Calculated properties

vdW-DF2 run on lanthanum tetraboride (P4/mbm, tetragonal) finished: formation energy = -0.5 eV/atom
r2SCAN+rVV10 run on NpSe₄Br₆ (P-1, triclinic) finished: formation energy = -0.8 eV/atom
DFT-r2SCAN run on Li3Ti3Ta5Ir8Si8 (Amm2) finished: formation energy = -0.9 eV/atom
DFT-r2SCAN run on CuAgHgSnS₄ (I-4, tetragonal) finished: formation energy = -0.4 eV/atom
DFT-r2SCAN run on YNi2Zn4 (P42/mnm) finished: formation energy = -0.3 eV/atom
DFT (LDA) run on ZrSn₂S₄Se₂ (Cm, monoclinic) (remark: doubtful: it includes the strain energy of another functional's geometry) finished: formation energy = -0.9 eV/atom
r2SCAN+D3(BJ) run on Ni2Se3S (C2/m), C2/m order with 33% unlike pairs finished: formation energy = -0.4 eV/atom
r2SCANh run on GdIr2 (Fd-3m) finished: formation energy = -0.8 eV/atom; vs experiment: formation enthalpy = -210 kJ/mol (powder, direct synthesis calorimetry)
DFT-r2SCAN run on Pd7Te3 (C2/m) finished: formation energy = -0.2 eV/atom
DFT-r2SCAN run on YbO2 (C2/m) finished: formation energy = -2.9 eV/atom
DFT-PBEsol run on Mo2WTiSi4 (Pmm2) finished: formation energy = -0.3 eV/atom
DFT-r2SCAN run on Bi₂₄O₃₃(AsO₄)₂ (P222, orthorhombic) finished: formation energy = -1.3 eV/atom
DFT-r2SCAN run on La-Pt-Ga compound La₃Pt₄Ga₂ (C2/m, monoclinic) finished: formation energy = -1.1 eV/atom
vdW-DF3-opt2 run on Pt2TeSe2 (R-3m) finished: formation energy = -0.3 eV/atom
DFT-r2SCAN run on Tb₃SnB (terbium tin boride) (Pm-3m, cubic) finished: formation energy = -0.6 eV/atom
r2SCAN+rVV10 run on NbN₂F₅ (Imm2, orthorhombic) finished: formation energy = -2.5 eV/atom
DFT-r2SCAN run on Fe-Ru-Rh-Sn compound Fe₂RuRh₃Sn₂ (Pn-3m, cubic) finished: formation energy = -0.3 eV/atom
DFT-r2SCAN run on NaRhF₆ (sodium rhodium fluoride) (Fm-3m, cubic) finished: formation energy = -2.0 eV/atom
SevenNet-l3i5 (machine-learned potential) run on HfGeTe (P4/nmm, tetragonal) finished: formation energy = -0.7 eV/atom
AM05 run on Ba₂Cd₃Ge (barium cadmium germanide) (R-3m, rhombohedral) finished: formation energy = -0.3 eV/atom
DFT (LDA) run on In2GaAl3P6 (P-4m2) finished: formation energy = -0.5 eV/atom
DFT-r2SCAN run on Ho2NiGe6 (Amm2) finished: formation energy = -0.5 eV/atom
DFT-r2SCAN run on dysprosium sesquisulfide (Pnma, orthorhombic) finished: formation energy = -2.4 eV/atom
DFT-r2SCAN run on orthorhombic Ni₄B₃ finished: formation energy = -0.3 eV/atom; vs experiment: formation enthalpy = -179.1 kJ/mol (orthorhombic, 298 K)